Calculated properties

hexagonal Sr2PdSi3 [P6/mmm] / DFT (r2SCAN) / V/N 23.1 Å³ per atom
trigonal Y2CmN3 [P-3m1] / DFT (r2SCAN) / Re εr at 633 nm wavelength 6.7 / imaginary permittivity ε″ at 633 nm 5.4
orthorhombic tin(II) tungstate [Pnna] / r2SCAN+rVV10 / bulk elastic modulus 89 GPa [experimental value: bulk modulus = 73.6 GPa (synchrotron powder XRD in a diamond-anvil cell)]
Ag2MgTiSe4 [I-4] / r2SCAN + spin-orbit coupling (remark: The undoped crystal's own electrons and holes change the coefficient by 10 μV/K or more up to 10¹⁸ per cm³ at 900 K, and the second set's often at heavier doping and lower temperature too. Those values hang on the gap, and on giving electrons and holes the same relaxation time. r2SCAN usually makes a gap too narrow. HSE06 gives these bands a gap of 2.02 eV) / undoped electrical conductivity over relaxation time along the a axis at 600 K 3.3e-05 ×10¹⁸ per Ω m s / undoped electrical conductivity over relaxation time along the a axis at 900 K 0.0044 ×10¹⁸ per Ω m s / ratio of c-axis electrical conductivity to relaxation time at 600 K without doping 1.6e-05 ×10¹⁸ per Ω m s / ratio of c-axis electrical conductivity to relaxation time at 900 K without doping 0.0019 ×10¹⁸ per Ω m s
Mg(HSeO3)2 [P21/c] / DFT (r2SCAN) / Fröhlich effective mass for holes 8.1 m_e / electron effective mass in the Fröhlich model 1.9 m_e
tetragonal Ca5Zn4Ga [P4/mmm] / DFT (r2SCAN) / EFG tensor eigenvalue Vzz for Ga -2.24 ×10²¹ V/m² / asymmetry parameter η of the Ga EFG tensor 0.00 / Ga NQCC (absolute value) 9.24 MHz / highest nuclear quadrupole resonance frequency of gallium 4.62 MHz
rhombohedral Mg2Pd4SnSb [R-3m] / DFT (r2SCAN) / ρλ product along the least favorable axis 11.7 ×10⁻¹⁶ Ω m²
tetragonal Na4PoS [I4_1/amd] / r2SCAN+rVV10 / Na–S nearest-neighbor distance 2.89 Å / Na–Po nearest-neighbor distance 3.13 Å
orthorhombic Mg2Rh2Ge [Immm] / DFT (r2SCAN) / calculated band gap 0.00 eV
orthorhombic Ba2VN3 [Cmce], N self-interstitial (N(i)) / r2SCAN with HSE06 band edges (remark: further charges may be stable) / ZPL energy for hole capture by the -1 charge state 1.73 eV / E_rel (h⁺ capture at q = -1) 0.55 eV / average phonon energy ⟨ħω⟩ for hole trapping at a defect of charge -1 85 meV / classical energy barrier for hole capture by multiphonon emission at charge -1 0.64 eV / PL band maximum ħω_max for radiative capture of a VBM hole in charge state -1 1.18 eV / PL band width W(300 K) for hole capture by the -1 state 0.53 eV
orthorhombic monolithium phosphate [Pna2_1] / DFT (r2SCAN) / bulk elastic modulus 34 GPa
amorphous Sr60Si35Al5 oxynitride with 16% N / DFT (r2SCAN) (remark: a learned potential made the glass) / formation energy per atom (ΔEf) -2.822 eV per atom
tetragonal CuHg2GaTe4 [I-4], (1 0 2) face, terminated by CuHg2GaTe3 over Te and, on the other side, terminated by Te over CuHg2GaTe3 / r2SCAN+rVV10 / average surface formation energy 0.38 J/m2 / average tensile surface stress (τ11 + τ22)/2 0.3 N/m
tetragonal Cu3Al2 [I4/mmm], on the lattice of Pd3Al2 / hybrid DFT (HSE06) / calculated band gap 0.00 eV [experimental value: unstrained Cu3Al2 (δ): band gap = 0 eV (metallic, no gap)]
tetragonal PaCuPO [P4/nmm] / DFT (r2SCAN) / EFG tensor eigenvalue Vzz for O 1.01 ×10²¹ V/m² / asymmetry parameter η of the O EFG tensor 0.00 / O NQCC (absolute value) 0.627 MHz / highest nuclear quadrupole resonance frequency of oxygen 0.188 MHz
Ta77N23 glass / DFT (r2SCAN) (remark: a learned potential made the glass; some cells are partly ordered) / harmonic specific heat at 500 K 0.166 J g⁻¹ K⁻¹ / harmonic specific heat at 600 K 0.169 J g⁻¹ K⁻¹
Ti4Nb2Mo [P-1] / DFT (r2SCAN) / N_3d(EF) of Ti in states/(eV·Ti atom) 1.18 / N_4d(EF) of Nb in states/(eV·Nb atom) 0.87 / N_4d(EF) of Mo in states/(eV·Mo atom) 0.55
orthorhombic Zr4Al11Si [Pmmm] / DFT (r2SCAN) / density of states at the Fermi level 0.29 per eV per atom
monoclinic Sn4Pb2S3Te3 [P2/m] / SevenNet-l3i5 (machine-learned potential) / bulk elastic modulus 36 GPa
rhombohedral SrNpBr6 [R-3] / r2SCAN+rVV10 / Np-projected spin moment magnitude from a calculation with spin-orbit coupling 2.82 Bohr magnetons / spin contribution to the total magnetic moment with SOC 2.88 μB per formula unit
tetragonal magnesium ditantalate [P4_2/mnm] / revPBE (remark: of the electrons alone, at long wavelengths) / refractive index 2.25 / optical birefringence 0.0982 [experimental value: refractive index = 2.18 (along c, direct focusing in a polarizing microscope)]
monoclinic Ba2TiO2S2 [P2_1/m] / DFT (r2SCAN) / calculated minimum vertical band gap 2.943 eV
monoclinic Ag2HgIrF8 [P2/m] / hybrid DFT (HSE06) / calculated direct band gap 1.79 eV
tetragonal BaRh2Zn2 [I4/mmm] / DFT (r2SCAN) / EFG tensor eigenvalue Vzz for Ba -9.42 ×10²¹ V/m² / asymmetry parameter η of the Ba EFG tensor 0.00 / Ba NQCC (absolute value) 53.7 MHz / highest nuclear quadrupole resonance frequency of barium 26.9 MHz / EFG tensor eigenvalue Vzz for Rh 5.56 ×10²¹ V/m² / asymmetry parameter η of the Rh EFG tensor 0.00